Calculated properties

With r²SCAN, we obtain for ErNb3C4 (R-3m) a G of 188 GPa and an elastic modulus (E) of 455 GPa.
With r²SCAN, we obtain for YbCd2Sb2 (P-3m1) a bulk modulus of 46 GPa.
Calculations on BiHgS2Cl (P21/m) with LDA yield a calculated band gap of 1.48 eV.
With PBE, we obtain for zinc(II) selenide (under uniaxial strain of +1% in the [001] direction) a mean atomic volume of 23.9 Å³ per atom. Experiment gives unstrained ZnSe (F-43m) a volume of 22.55 Å³/atom (diffraction).
With a learned potential, quasi-harmonic to first order, on a structure that the potential relaxed and DFT didn't, we obtain for Al₂Ru₃Ce₂La₃ (I2₁3, No. 199) an average linear thermal expansion coefficient at 300 K (machine-learning potential) of 7.2 ppm/°C, a mean αL (ML potential, 300–1000 K) of 7.5 ppm/°C, a MLIP-predicted mode-averaged Gruneisen parameter at T = 300 K of 0.92, a MLIP-predicted isochoric thermal pressure coefficient at 300 K of 1.54 MPa/K, an αa(300 K) from a machine-learned interatomic potential of 7.2 ppm/°C and a linear thermal expansion coefficient along the b axis at 300 K from a machine-learned potential of 7.2 ppm/°C.
With MACE-MPA-0+D3(BJ) (machine-learned potential), we obtain for a 2D sheet of TiZrP₂Cl₂ (Pm, No. 6) (3-layer) a cleavage energy Ecl of 0.33 J/m2.
Calculations on RuHfNaH₆ (F4̄3m, No. 216) with r²SCAN yield a calculated band gap of 0.00 eV.
Calculations on HfNiAl (P-62c) with r²SCAN yield a heat of formation of -0.67 eV atom⁻¹.